Simulation summary

Calculations on rhombohedral lanthanum zinc palladium oxide La2ZnPdO6 (R-3) with GGA-PBEsol (remark: without LO-TO splitting) yield a highest Γ-point phonon frequency of 624 cm^-1.
With HSE06, we obtain for hexagonal yttrium silicide YSi2 (P6/mmm) (+3.6% uniaxial strain along [1-100], other dimensions held) (remark: without LO-TO splitting) a highest Γ-point phonon frequency of 387 cm^-1.
Calculations on CuAu-ordered AlCuSe2 with GGA-PBEsol (remark: without LO-TO splitting) yield a highest Γ-point phonon frequency of 383 cm^-1.
With GGA-PBEsol, we obtain for orthorhombic cadmium tin oxide Cd2SnO4 (Pbam) (remark: without LO-TO splitting) a highest Γ-point phonon frequency of 587 cm^-1.
With HSE06, we obtain for rhombohedral sodium strontium phosphide Na4SrP2 (R-3m) (remark: without LO-TO splitting) a highest Γ-point phonon frequency of 261 cm^-1.
Calculations on rock-salt BrTl with SOGGA (remark: without LO-TO splitting) yield a highest Γ-point phonon frequency of 60 cm^-1. When BrTl (Pm-3m) is measured, the zone-centre TO phonon is 43 cm⁻¹ (table mostly at 300 K).
With MACE-MPA-0 (machine-learned potential), we obtain for PdNi3B2 (Fmm2) (remark: without LO-TO splitting) a highest Γ-point phonon frequency of 455 cm^-1.
With GGA-PBEsol, we obtain for rhombohedral Hg7S2Se3Te2 (R3m) (remark: without LO-TO splitting) a highest Γ-point phonon frequency of 253 cm^-1.
Calculations on GaP2O6F (C2/c) with r²SCAN (remark: has imaginary modes; without LO-TO splitting) yield a highest Γ-point phonon frequency of 1370 cm^-1.
Calculations on Mg4IrCu (I422) (at 7.5 GPa) with PET-OMAD-S (machine-learned potential) (remark: without LO-TO splitting) yield a highest Γ-point phonon frequency of 340 cm^-1.
With LDA, we obtain for CsCl-type AlRh (remark: without LO-TO splitting) a highest Γ-point phonon frequency of 294 cm^-1.
With MACE-MPA-0 (machine-learned potential), we obtain for Ag4In3 (I4mm) (remark: doubtful: it relaxed to a cell whose proportions differ from the given one's by over 8%; without LO-TO splitting) a highest Γ-point phonon frequency of 131 cm^-1.
Calculations on GdCuOSe (P4/nmm) (+0.75% uniaxial strain along [100]) with r²SCAN (remark: without LO-TO splitting) yield a highest Γ-point phonon frequency of 500 cm^-1.
Calculations on ZrSe2 (C2/m) with r²SCAN (remark: without LO-TO splitting) yield a highest Γ-point phonon frequency of 266 cm^-1.
With r²SCAN, we obtain for tetragonal Cu2LaLuO2Te2 (P4mm) (remark: without LO-TO splitting) a highest Γ-point phonon frequency of 455 cm^-1.
With GGA-PBEsol, we obtain for rhombohedral zirconium gallium nitride Zr2GaN (R-3m) (remark: without LO-TO splitting) a highest Γ-point phonon frequency of 525 cm^-1.
With GFN1-xTB (tight binding), we obtain for tetragonal Al4BP5 (I-4m2) (remark: without LO-TO splitting) a highest Γ-point phonon frequency of 579 cm^-1.
With r²SCAN, we obtain for rhombohedral BaO3Sb (R-3) (remark: has imaginary modes; without LO-TO splitting) a highest Γ-point phonon frequency of 606 cm^-1. Experimentally, BaO3Sb (breathing-distorted cubic perovskite, Fm-3m) has a highest zone-centre phonon of 672 cm⁻¹ (powder, Raman scattering).
Calculations on trigonal GeHfO6Sn (P312) with SOGGA11 (remark: without LO-TO splitting) yield a highest Γ-point phonon frequency of 697 cm^-1.
With WC, we obtain for MgZn2Se3 (I-4m2) (remark: without LO-TO splitting) a highest Γ-point phonon frequency of 321 cm^-1.
With r2SCAN+rVV10, we obtain for tetragonal silver magnesium titanium selenide Ag2MgTiSe4 (I-4) (remark: without LO-TO splitting) a highest Γ-point phonon frequency of 326 cm^-1.
Calculations on NiGe2SeTe2 (I4/mmm) with GGA-PBEsol (remark: not the ground state; doubtful; without LO-TO splitting) yield a highest Γ-point phonon frequency of 238 cm^-1.
Calculations on Heusler AlNbRu2 (+1.5% uniaxial strain along [111], other dimensions held) with r²SCAN (remark: without LO-TO splitting) yield a highest Γ-point phonon frequency of 303 cm^-1.
With MACE-MPA-0 (machine-learned potential), we obtain for trigonal sodium barium lanthanum iodide NaBaLaI6 (P3) (remark: without LO-TO splitting) a highest Γ-point phonon frequency of 108 cm^-1.